DFT results

calcium carbodiimide (R-3m), constrained to the CdCN2 lattice by PBE0@PBE -> theoretical direct band gap 6.560 eV
dichromium pentafluoride (C2/m) by r2SCAN+U -> maximum local magnetic moment 2.91 μ_B, μ_0M_s 0.00 T, energy change from FM to the most stable non-FM ordering -75 meV per magnetic atom [experimental value: Cr2F5 (C2/c): ordered moment = 2.66 μB (for Cr, 2 K, neutron powder diffraction)]
Na2CdTiS4 (I-4) by r2SCAN+rVV10 -> volume per atom 25.3 Å³ per atom
MgZnO2 (P4/mmm), ε_biax = +1.6% in the (110) plane by DFT (PBEsol) -> theoretical E_gap 1.46 eV [experimental value: Mg0.5Zn0.5O (alloy): band gap = 4.5 eV (film, metastable solid solution)]
sodium hydrogen fluoride (I-4m2), ISPIN = 1 by DFT (PBE) -> enthalpy of formation -2.19 eV/atom [experimental value: NaHF2 (R-3m): formation enthalpy = -920.5 kJ/mol (298.15 K, evaluated thermochemical table)]
Ta2NbRu3 (P4/mmm) by DFT (PBEsol) (remark: without LO-TO splitting) -> maximum zone-center phonon frequency (no LO-TO splitting) 203 1/cm
Ga-doped Ge (10^20.2 cm⁻³) grown at 650 °C by VASP (PBEsol) -> log10 of the hole concentration in cm⁻³ 20.20, thermodynamic supersaturation -0.446 eV
SiBr2F2 (Fdd2) by rev-vdW-DF2 -> D_calc 2.85 g/cm^3, energy above the convex hull of competing phases 30 meV/atom
LiYNiSn (F-43m) by r2SCAN+rVV10 -> volume per atom 17.2 Å³ per atom
NaCl-type strontium monotelluride, pressurized to 0.5 GPa by PBEsol on HSE06 bands + spin-orbit coupling -> electron mobility (directional average, 300 K) 75.42 cm2/V·s, directionally averaged hole mobility at room temperature 57.54 cm2/V·s
RbAlSe2 (C2/c) by r2SCAN+rVV10 -> D_calc 3.65 g/cm^3, E_coh 3.83 eV/atom
WC-type MoN (P-6m2) by r2SCAN meta-GGA -> theoretical E_gap 0.00 eV [experimental value: MoN (phase not stated): band gap = 0 eV (a metal, no gap)]
Al2AsSb (P-4m2) by DFT (PBEsol) -> unit-cell parameter a 4.190 Å, cell length c 5.926 Å, D_calc 4.001 g/cm^3, average nearest-neighbour interatomic distance 2.534 Å, shortest As nearest-neighbour distance 2.501 Å, distance from As to its farthest first-shell neighbor 2.501 Å
KCuMn3Se4 (Cmme) by r2SCAN meta-GGA -> maximum local magnetic moment 4.07 μ_B, μ_0M_s 0.00 T, energy change from FM to the most stable non-FM ordering -350 meV per magnetic atom
Ca6PtI10 (P-3m1) by r2SCAN meta-GGA -> enthalpy of formation -1.71 eV/atom
2H-stannic sulfide, ε_biax = -1.6% in the (0001) plane by PBE+D3(BJ) -> strain along the (0001) plane normal 1.339 %
WNb (Pm-3m), constrained to the WMo lattice by DFT (PBEsol) -> average nearest-neighbour interatomic distance 2.719 Å, average Nb-site bond length (8 nearest neighbors) 2.719 Å
PdIn3 (P4/mmm) by r2SCAN, from the optical spectrum -> Drude plasma frequency 7.92 eV
Cs2MgCrF6 (P4/mmm) by r2SCAN+U -> maximum local magnetic moment 3.22 μ_B, μ_0M_s 0.00 T, energy change from FM to the most stable non-FM ordering -5 meV per magnetic atom
CuAl2-type iron distannide (101) surface, 4.1-Å-thick slab by r2SCAN meta-GGA (remark: not the ground state) -> net spin moment 0.81 μB/atom
tetragonal lithium metaborate by evGW0 from r2SCAN -> Eg^dir (evGW₀) 11.23 eV [experimental value: LiBO2 (P21/c): optical gap = 7.56 eV (vacuum-UV transmission cutoff)]
Mg2RhP (P6_3/mmc) by r2SCAN meta-GGA -> enthalpy of formation -0.39 eV/atom
ScPdSn (P-62c) by r2SCAN meta-GGA -> volume per atom 19.4 Å³ per atom
CaFe2N3 (Cmc2_1) by r2SCAN meta-GGA -> maximum local magnetic moment 2.83 μ_B, μ_0M_s 0.00 T, spin polarization ratio at the Fermi energy (absolute value) 0.0 %, energy change from FM to the most stable non-FM ordering -329 meV per magnetic atom